Calculated properties

Within r2SCAN+rVV10, tetragonal Ag1 As1 In2 S2 in #119 is found to have a mean atomic volume of 26 Å^3/atom. Within MACE-MPA-0 (machine-learned potential), pretulite (scandium phosphate) (+1.6% strain applied along the [100] axis) is found to have a mean atomic volume of 11 Å^3/atom. Measurements on unstrained ScPO4 (I41/amd) find a volume of 10.50 Å³/atom (diffraction). Within PBEsol, orthorhombic Ge1 Nb2 Sn3 in #43 is found to have a mean atomic volume of 21 Å^3/atom. rhombohedral Al6 Ga1 K1 in #166 was studied in r²SCAN, where its mean atomic volume equals 23 Å^3/atom. Within PET-OMAD-S+D3(BJ) (machine-learned potential), hexagonal BiTeCl (bismuth tellurochloride) in #186 is found to have a mean atomic volume of 30 Å^3/atom. Within r2SCAN+rVV10, monoclinic La1 S1 Se1 in #14 is found to have a mean atomic volume of 24 Å^3/atom. monoclinic Cu3 Na1 O6 Sn2 in #12 was studied in HSEsol, where its mean atomic volume equals 13 Å^3/atom. rhombohedral Bi2 Hg1 Ir7 Rh2 Sn8 in #166 was studied in r²SCAN, where its mean atomic volume equals 21 Å^3/atom. orthorhombic Ba1 Ge3 Ir1 in #63 was studied in r²SCAN, where its mean atomic volume equals 22 Å^3/atom. BaNi12B6 in R-3m was studied in r²SCAN, where its mean atomic volume equals 10 Å^3/atom. Experiment gives it a volume of 10.65 Å³/atom (diffraction). monoclinic As3 Ge1 In1 Zn1 in #8 ((001) biaxial strain, ε = -3%) was studied in r²SCAN, where its mean atomic volume equals 24 Å^3/atom. Within LDA, B2 rhodium aluminide in #221 is found to have a mean atomic volume of 13 Å^3/atom. rhombohedral Al1 Cu1 F6 in #148 was studied in SevenNet-l3i5 (machine-learned potential), where its mean atomic volume equals 11 Å^3/atom. Within HSE06+D3(BJ), trigonal Hf1 S2 Sn1 Te2 in #156 (+3% strain applied along the [11-20] axis) is found to have a mean atomic volume of 26 Å^3/atom. MgCdHg3S5 in R3m was studied in BEEF-vdW, where its mean atomic volume equals 27 Å^3/atom. hexagonal C1 Ga1 O1 Y1 in #186 was studied in PBEsol, where its mean atomic volume equals 13 Å^3/atom. epsilon-Fe₃Ge was studied in r²SCAN, where its mean atomic volume equals 12 Å^3/atom. Experimentally, it has a volume of 12.21 Å³/atom (diffraction). Within GFN1-xTB (tight binding), orthorhombic Al3 As2 B1 P2 in #25 is found to have a mean atomic volume of 19 Å^3/atom. Within r²SCAN, monoclinic Ru3 Sc2 Sn1 in #12 is found to have a mean atomic volume of 16 Å^3/atom. monoclinic C1 Pt4 Ta3 in #11 was studied in r²SCAN, where its mean atomic volume equals 15 Å^3/atom. orthorhombic Al1 B4 V1 in #71 was studied in r²SCAN, where its mean atomic volume equals 8 Å^3/atom. Within r²SCAN, Ca3Au4In4 in Immm is found to have a mean atomic volume of 24 Å^3/atom. Within r2SCAN+rVV10, orthorhombic Cs1 H1 Pd1 in #63 is found to have a mean atomic volume of 25 Å^3/atom. cubic Pt3 Rh1 in #221 ((001) biaxial strain, ε = -1.2%) was studied in vdW-DF-cx, where its mean atomic volume equals 15 Å^3/atom. Within r²SCAN, trigonal C4 Mo1 Si2 Ta1 in #156 (20% unlike-species pairs, P3m1 ordering) is found to have a mean atomic volume of 12 Å^3/atom. Within WC, hexagonal In1 Pb1 Sb1 in #186 is found to have a mean atomic volume of 31 Å^3/atom. Y3SbAsSe in C2 was studied in OFR2, where its mean atomic volume equals 25 Å^3/atom. Within r²SCAN, tetragonal As1 Mg1 Pd5 in #123 is found to have a mean atomic volume of 16 Å^3/atom. cubic Ba1 Bi1 Cd1 Na1 in #216 was studied in HSE06 (remark: doubtful: two programs disagree under PBEsol), where its mean atomic volume equals 34 Å^3/atom. Within r²SCAN, orthorhombic Mo1 Nb1 W3 in #42 (at a pressure of 8 GPa) is found to have a mean atomic volume of 16 Å^3/atom. Within r²SCAN, CaCu4Au3O12 in Im-3 is found to have a mean atomic volume of 10 Å^3/atom. Within r²SCAN, orthorhombic Co1 Mo1 Si2 Ti1 in #44 is found to have a mean atomic volume of 13 Å^3/atom.